Computed values

Pt$_4$Ni$_5$ (I4/mmm, No. 139) by PBEsol+DMFT -> Sommerfeld coefficient 73.656 mJ/(mol K²)
ScHfRuIn (P4mm, No. 99) by PBEsol+DMFT -> Sommerfeld coefficient 3.012 mJ/(mol K²)
Co$_5$NiSe$_8$ (F-43m, No. 216), in the Co$_5$NiS$_8$ lattice by PBEsol+DMFT -> Sommerfeld coefficient 11.73 mJ/(mol K²)
Ta$_6$FeAlGa (P-6, No. 174), -0.5% [0001] uniaxial strain by PBEsol+DMFT -> Sommerfeld coefficient 12.906 mJ/(mol K²)
Ag$_4$Co$_3$IrTe$_8$ (R-3m, No. 166) by PBEsol+DMFT -> Sommerfeld coefficient 16.58 mJ/(mol K²)
Hf$_5$Co (P4/mmm, No. 123) by PBEsol+DMFT -> Sommerfeld coefficient 17.958 mJ/(mol K²)
TaCo3 (P63/mmc), (0001) surface, 10.3 Å film by PBEsol+DMFT -> Sommerfeld coefficient 27.456 mJ/(mol K²)
Co$_2$Ni$_2$InSb (P-6m2, No. 187) by PBEsol+DMFT (remark: not the ground state) -> Sommerfeld coefficient 33.576 mJ/(mol K²)
PtCoGeSi (P4mm, No. 99), in the PtTiGeSi lattice by PBEsol+DMFT -> Sommerfeld coefficient 10.268 mJ/(mol K²)
Mn$_3$Si (trimanganese silicide) (Pm-3n, No. 223), under 2 GPa by PBEsol+DMFT -> Sommerfeld coefficient 32.556 mJ/(mol K²) [observed: Mn3Si (Fm-3m): Sommerfeld coefficient 68.8 mJ/(mol K²) (roughly, at low temperatures, from the heat capacity, on a polycrystal)]
TaCrN (10-10) surface (P31m, No. 157), d$_{slab}$ = 17.5 Å by PBEsol+DMFT (remark: doubtful: the result may owe much to the strain of another method's geometry) -> Sommerfeld coefficient 8.997 mJ/(mol K²)
HfCr2C2 (R-3m) by PBEsol+DMFT -> Sommerfeld coefficient 14.715 mJ/(mol K²)